HSE06 gives NaAgI6 (space group P-1) a unit cell dimension a of 4.741 angstrom, a b-axis lattice constant of 7.678 angstrom, a length of lattice vector c of 10.42 angstrom, a density of 3.974 g/cm^3, an average nearest-neighbour interatomic distance of 2.762 angstrom and a shortest I–X distance (X in the first shell) of 2.689 angstrom. When Cu2ZnSiSe4 (Pmn21) is measured, a = 7.83, b = 6.737, c = 6.449 Å (295 K, X-ray powder diffraction, on the paper's own axes). When Cu2ZnSiSe4 (orthorhombic, Pmn21) at ambient pressure is measured, the density is 5.22 g/cm³. r2SCAN predicts that Cu2ZnSiSe4 (space group Pmn21) (at 1 GPa) has a unit cell dimension a of 7.704 angstrom, a b-axis lattice constant of 6.737 angstrom, a length of lattice vector c of 6.427 angstrom, a density of 5.340 g/cm^3, an average nearest-neighbour interatomic distance of 2.332 angstrom and a shortest Zn–X distance (X in the first shell) of 2.426 angstrom. Experimentally, CdMoTeO6 (P-421m) has a = 5.284 Å (tetragonal). HSE06 predicts that cadmium telluromolybdate (space group No. 113) has a unit cell dimension a of 5.279 angstrom and a length of lattice vector c of 9.383 angstrom. r2SCAN predicts that ZnNiCu$_2$Te$_4$ (space group No. 121) has a unit cell dimension a of 5.871 angstrom and a length of lattice vector c of 11.73 angstrom. r2SCAN gives HfCoGe2 (space group P4/nmm) (+4.5% biaxial strain in the (110) plane) a unit cell dimension a of 3.820 angstrom, a length of lattice vector c of 9.169 angstrom, a density of 9.518 g/cm^3, an average nearest-neighbour interatomic distance of 2.528 angstrom, a shortest Ge–X distance (X in the first shell) of 2.360 angstrom and a distance from Ge to its farthest first-shell neighbor of 2.948 angstrom. HSE06 predicts that Ge$_4$RuP$_4$ (space group No. 1) (-1.5% (001) biaxial strain) has a unit cell dimension a of 4.990 angstrom, a b-axis lattice constant of 5.679 angstrom, a length of lattice vector c of 6.357 angstrom, a density of 5.391 g/cm^3, an average nearest-neighbour interatomic distance of 2.322 angstrom and a shortest P–X distance (X in the first shell) of 2.283 angstrom. r2SCAN gives PdCo$_4$Sc$_5$ (space group No. 123) (-1% (001) biaxial strain) a unit cell dimension a of 3.062 angstrom, a length of lattice vector c of 16.37 angstrom, a density of 6.136 g/cm^3, an average nearest-neighbour interatomic distance of 2.691 angstrom, a shortest Pd–X distance (X in the first shell) of 2.858 angstrom and a distance from Pd to its farthest first-shell neighbor of 3.424 angstrom. HSE06 predicts that MgPb$_3$S$_4$ (space group No. 123) (+2% (001) biaxial strain) has a unit cell dimension a of 4.219 angstrom, a length of lattice vector c of 11.51 angstrom, a density of 6.278 g/cm^3, an average nearest-neighbour interatomic distance of 2.732 angstrom, a shortest Mg–X distance (X in the first shell) of 2.564 angstrom and a distance from Mg to its farthest first-shell neighbor of 2.983 angstrom. r2SCAN predicts that Ga$_4$Zn$_5$Ag (space group No. 166) has a unit cell dimension a of 2.995 angstrom, a length of lattice vector c of 61.82 angstrom, a density of 7.405 g/cm^3 and an average nearest-neighbour interatomic distance of 2.684 angstrom. HSE06 predicts that ordered InP$_{0.4}$As$_{0.6}$ (space group No. 119) has a unit cell dimension a of 4.263 angstrom, a length of lattice vector c of 30.08 angstrom, a density of 5.229 g/cm^3, an average nearest-neighbour interatomic distance of 2.603 angstrom and a separation of the closest pair of atoms of 2.574 angstrom. HSE06+D3 gives N3Cl (space group Cmc21) a unit cell dimension a of 5.777 angstrom, a b-axis lattice constant of 11.76 angstrom, a length of lattice vector c of 4.370 angstrom, a density of 1.734 g/cm^3, an average nearest-neighbour interatomic distance of 1.305 angstrom and a shortest Cl–X distance (X in the first shell) of 1.719 angstrom. r2SCAN predicts that Al$_6$Ga$_3$Ag$_2$ (space group No. 166) has a unit cell dimension a of 2.928 angstrom and a length of lattice vector c of 73.23 angstrom. r2SCAN predicts that BiYLa$_2$O$_4$Te$_2$ (space group No. 38) (-1% uniaxial deformation along [010]) has a unit cell dimension a of 5.740 angstrom, a b-axis lattice constant of 5.669 angstrom, a length of lattice vector c of 12.89 angstrom, a density of 7.087 g/cm^3, an average nearest-neighbour interatomic distance of 2.535 angstrom and a shortest O–X distance (X in the first shell) of 2.261 angstrom. Experiment gives Ag5IO6 (R-3c) a = 5.937, c = 32.147 Å (diffraction). PBEsol gives pentasilver orthoperiodate (space group No. 167) a unit cell dimension a of 5.836 angstrom and a length of lattice vector c of 32.582 angstrom. HSE06 gives AgMg$_2$F$_5$ (space group No. 63) (-1% (001) biaxial strain) a unit cell dimension a of 3.858 angstrom, a b-axis lattice constant of 10.21 angstrom, a length of lattice vector c of 10.19 angstrom, a density of 4.162 g/cm^3, an average nearest-neighbour interatomic distance of 2.032 angstrom and a shortest Ag–X distance (X in the first shell) of 2.410 angstrom. Experimentally, Ru2MnGe (Fm-3m) has a = 5.985 Å (powder). SCAN predicts that Ru2MnGe (space group Fm-3m) has a unit cell dimension a of 5.942 angstrom.